Simulation summary

Calculations on ScNi6Si6 (P6/mmm) with r2SCAN yield an absorption cross section per particle volume (C_abs/V) for a small sphere immersed in water, 400 to 700 nm of 13 μm²/μm³ and an absorption cross section per particle volume (C_abs/V) for a small sphere immersed in water, 700 to 1350 nm of 6.1 μm²/μm³.
With HSE06, we obtain for Cr on Mg's site in MgTa2O6 (P42/mnm) a (+3/+2) charge transition level above the VBM of 0.33 eV, a (+3/+2) charge transition level below the CBM of 4.07 eV, a (+2/+1) charge transition level above the VBM of 0.78 eV, a (+2/+1) charge transition level below the CBM of 3.63 eV, a (+1/0) charge transition level above the VBM of 4.03 eV and a (+1/0) charge transition level below the CBM of 0.38 eV.
Calculations on In0.67Ga0.14Zn0.11Al0.08O1.445 glass with r2SCAN+rVV10 (remark: a learned potential made the glass) yield a volumetric mass density of 6.34 g cm⁻³.
Calculations on Co3CrMn2 (Cmmm) with r2SCAN yield a number of electrons in occupied 3d states per Cr atom of 5.2, a barycentre of the filled part of the Cr 3d band referenced to the Fermi energy of -2.08 eV, a number of electrons in occupied 3d states per Mn atom of 5.7, a barycentre of the filled part of the Mn 3d band referenced to the Fermi energy of -2.21 eV, a number of electrons in occupied 3d states per Co atom of 7.8 and a barycentre of the filled part of the Co 3d band referenced to the Fermi energy of -2.11 eV.
Calculations on Cs2Er2PuS6 (C2/m) with r2SCAN+rVV10 yield a shortest Pu–S bond length of 2.69 angstrom, a shortest Er–S bond length of 2.71 angstrom and a shortest Cs–S bond length of 3.48 angstrom.
With HSE06, we obtain for BaEr2NiO5 (Immm) a high-frequency relative permittivity of 4.12, a n of 2.03, a n_max − n_min of 0.031, a sub-bandgap reflectance of 0.115 and an electronic polarizability volume of 14.6 Å³ per formula unit.
With r2SCAN+rVV10, we obtain for CaSc2Te4 (Imma) a number of electrons in occupied 3d states per Sc atom of 1.7, a number of electrons in occupied 5s states per Te atom of 1.8, an occupied Te 5s band center relative to the valence band maximum of -10.80 eV, a number of electrons in occupied 5p states per Te atom of 4.8 and an occupied Te 5p band center relative to the valence band maximum of -2.38 eV.
Calculations on Mg2GeO4 (Fd-3m) with rigid-ion Morse (force field) yield a lowest Γ-point phonon frequency excluding acoustic modes (imaginary reported as negative) of 192.8 1/cm.
With r2SCAN+U, we obtain for a (1 0 2)-oriented Fe2La2O7Sr surface (I4mm) (terminated by FeO2 over FeO2 and La and, on the other side, terminated by Sr over O) a mean direction-averaged surface stress (tensile positive) of 0.9 N/m.
With r2SCAN, we obtain for Ga2Mg5Sr (Immm) an elastic constant C44 of 11.0 GPa, an elastic constant C55 of 37.4 GPa and an elastic constant C66 of 39.8 GPa.
Calculations on Cr2Ir3Os3 (Pm) with r2SCAN yield a DOS at EF of 0.59 per eV per atom.
Calculations on C9H9Cl3 (P-1) with r2SCAN+rVV10 yield an energy above the ground-state hull of 119 meV per atom, a crystal binding energy relative to isolated atoms of 4.65 eV per atom and a crystal density of 1.68 g cm⁻³.
Calculations on GeSc6Se3Te2 (C2/m) with r2SCAN yield a Sc 3d partial density of states at the Fermi level per eV per Sc atom of 0.87, a Ge 4s partial density of states at the Fermi level per eV per Ge atom of 0.003, a Ge 4p partial density of states at the Fermi level per eV per Ge atom of 0.057, a Te 5s partial density of states at the Fermi level per eV per Te atom of 0.003, a Te 5p partial density of states at the Fermi level per eV per Te atom of 0.067 and a Se 4p partial density of states at the Fermi level per eV per Se atom of 0.046.
Calculations on Al5Zn4 (I4/mmm) with r2SCAN yield an interband ε2 at 0.5 eV of 75, an interband ε2 at 0.75 eV of 44, an interband ε2 at 1 eV of 17, an interband ε2 at 1.25 eV of 9.7, an interband ε2 at 1.5 eV of 8.8 and an interband ε2 at 2 eV of 38.
Calculations on NbO2 (niobium dioxide) (P2/c) with r2SCAN yield a crystal density of 5.95 g cm⁻³. Experiment gives NbO2 (I41/a) a density of 5.9 g/cm³ (single crystal, 293 K).
Calculations on C3H7NO2 (P-1) (at 1 GPa) with HSE06+D3 (remark: doubtful: two programs disagree under rVV10) yield an electron effective mass m* of 2.39 m₀.
Calculations on Ba2ClCuO2 (R-3m) with r2SCAN yield a static k value of 8.3.
Calculations on a self-trapped electron polaron in monoclinic zinc diarsenide with r2SCAN (remark: no self-trapped carrier was found) yield an energy gain upon self-trapping of 0.00 eV.
With r2SCAN+rVV10, we obtain for rock-salt strontium sulfide (Fm-3m) a pressure coefficient of the band gap dE_g/dP of -37.5 meV/GPa, a calculated derivative of the band gap with respect to ln V of 2.04 eV, a calculated slope of the minimum direct gap vs. ln(V/V0) of 1.96 eV and a bulk modulus under hydrostatic loading of 54.3 GPa. In the lab, SrS (Fm-3m) shows a bulk modulus of 58 GPa (powder).
With MACE-MPA-0 (machine-learned potential), we obtain for As5B3GaIn (Cm) an incompressibility of 77 GPa.
Calculations on amorphous In75Zn25 oxide with r2SCAN+rVV10 (remark: a learned potential made the glass; this method failed its lab check; its conductivities tend to be low) yield an Allen–Feldman thermal conductivity κAF at 300 K of 0.803 W/(m K) and a 300 K thermal diffusivity of 0.318 mm²/s.
Calculations on MnPaRbSe3 (Cmcm) with r2SCAN+rVV10 yield a volume per atom of 28.4 Å³ per atom.
Calculations on Ag2CuFeO4 (P2/m) with r2SCAN+U yield an RMS atomic displacement (Ag, a axis, 298 K) of 0.100 angstrom, a √⟨u_b²⟩ of Ag at 298 K of 0.101 angstrom, an rms vibrational amplitude of silver in the c direction at 298 K of 0.076 angstrom, an RMS atomic displacement (Cu, a axis, 298 K) of 0.066 angstrom, a √⟨u_b²⟩ of Cu at 298 K of 0.069 angstrom and an rms vibrational amplitude of copper in the c direction at 298 K of 0.073 angstrom.
Calculations on BaZnAsF (P4/nmm) with PET-OMAD-S (machine-learned potential) yield an incompressibility of 51 GPa. In the lab, it shows a bulk modulus of 56 GPa (powder, synchrotron XRD in a diamond anvil cell to 17.5 GPa).